Computed values

Crystal	Space group	Case	measured	Theory	Remark	Calculated energy gap [eV]
Na2TaVSe4	P-6m2	-	-	r2SCAN	-	0.00
YAgScGaO5	P31m, No. 157	-	-	HSE06	-	3.77
TlBiP2S6	P21, No. 4	-	band gap 1.81 eV (optical)	r2SCAN	-	2.24
PtAlGe	F-43m, No. 216	constrained to the PtAlSn lattice	-	HSE06	-	0.00
B2NP	Pmc21, No. 26	ε_biax = +3.6% in the (001) plane	-	HSE06	-	1.82
Pd7Ge	Fm-3m	-	-	r2SCAN	-	0.00
Rb3Ce(BO3)2	P-3m1, No. 164	-	-	HSE06	-	2.82
CaCuO2	P21/c	-	CaCuO2 (P4/mmm): band gap 1.5 eV	HSE06	-	3.40
TlPmCdCl6	P-31c	-	-	HSE06	4f levels left out	4.57
alpha-CaAlF5	-	-	-	HSE06	-	9.63
KYGe2Br8	P-1, No. 2	-	-	HSE06	-	3.80
USb2	P4/nmm, No. 129	+1.5% [110] uniaxial strain, lateral dimensions fixed	unstrained USb2 (P4/nmm): band gap 0 eV (a metal, no gap)	HSE06	-	0.00
BaAg7F12	Im-3, No. 204	-	-	r2SCAN	-	0.00
Ga2TeS2	I41md, No. 109	-	-	GW (G0W0 from r2SCAN)	-	3.53
K2Cu3ZnF12	R-3m, No. 166	-	-	r2SCAN	-	0.00
Cs2HgAlBr5	I4mm, No. 107	-	-	r2SCAN+rVV10	-	3.62